Computed values

formula, symmetry, system, method, remark, formation energy per atom [eV per atom], observed
Cs2NaLaF6, I4/m, -, PET-MAD-S 1.6 (machine-learned potential), -, -3.57, -
ordered Ba0.05Ca0.95, "P4/mmm, no. 123", -, DFT-r2SCAN, -, 0.01, -
boron carbide (B4C), "Cm, no. 8", -, DFT-r2SCAN, -, -0.13, B4C (R-3m): formation enthalpy -71.1 kJ/mol (298.15 K)
As2CMn2O2, "C2/m, no. 12", -, rev-vdW-DF2, -, -0.28, -
TaP, Fm-3m, -, mBEEF, -, -0.30, -
NNb2Zr, "P4/nmm, no. 129", -, DFT-r2SCAN, -, -0.93, -
PdSnSr4, "C2/c, no. 15", -, DFT-r2SCAN, -, -0.52, -
C7H8O2Se, P-1, -, r2SCAN+D3(BJ), -, -0.21, -
Cu2NiGeTe4, I-42m, -, r2SCAN+rVV10, -, -0.09, -
C10H4Cl2N2S, "P-1, no. 2", -, r2SCAN+rVV10, -, 0.08, -
C3TiZr3, "R3m, no. 160", -, PET-MAD-S 1.6 (machine-learned potential), -, -0.88, -
V4Os3Co, P4/mmm, -, optPBE-vdW, doubtful: it includes the strain energy of another functional's geometry, -0.21, -
LiGa3, P42/mnm, -, DFT-r2SCAN, -, 0.06, -
HoCo2In, Pmma, -, DFT-r2SCAN, -, -0.31, -
GaInNiZr6, "P-6, no. 174", -, DFT-PBEsol, -, -0.37, -
Mg4RhAu2Ag, R-3m, -, r2SCAN+SOC, doubtful: it includes the strain energy of another functional's geometry, -0.50, -
Ta2W2VC5, I4/mmm, -, DFT-r2SCAN, -, -0.32, -
Br3CuNaTl, "P21/m, no. 11", -, r2SCAN+rVV10, -, -1.01, -
BaMg2Cu, Cmcm, -, DFT-r2SCAN, -, -0.07, -
Mn4Co5Ga, P4/mmm, -, DFT-r2SCAN, -, -0.14, -
YIr4Ga6, I-42m, -, PET-OMAD-S (machine-learned potential), -, -0.55, -
Br2ClIn, "P1, no. 1", -, r2SCAN+rVV10, -, -1.31, -
rubidium hexachloroplumbate (Rb2PbCl6), "Fm-3m, no. 225", -, r2SCAN+SOC, -, -1.54, "formation enthalpy -1293 kJ/mol (single crystal, 298 K)"
Bi2Na3Se6Tl, "C2/m, no. 12", -, r2SCAN+rVV10, -, -0.79, -
beryllium diphosphide (BeP2), "P21/c, no. 14", -, DFT-HSE06, -, -0.41, -
orthorhombic iron diselenide, -, -, DFT-HSE06, -, -0.25, "formation enthalpy -109 kJ/mol, or -0.376 eV per atom (at 298 K)"
Mo0.5Mn0.5B, "Cmcm, no. 63", random alloy, DFT-r2SCAN, -, -0.45, -
CeHg3, P63/mmc, -, DFT-r2SCAN, -, -0.44, -
NiSb2W, "P63/mmc, no. 194", -, mBEEF, -, 0.14, -
pentacopper silicide (Cu5Si), "C2/m, no. 12", -, vdW-DF2, -, 0.09, -
Ag5Ga2Zn, "Immm, no. 71", -, DFT-r2SCAN, -, 0.06, -
Mg3ScAlN4, P21/c, -, DFT-r2SCAN, -, -1.35, -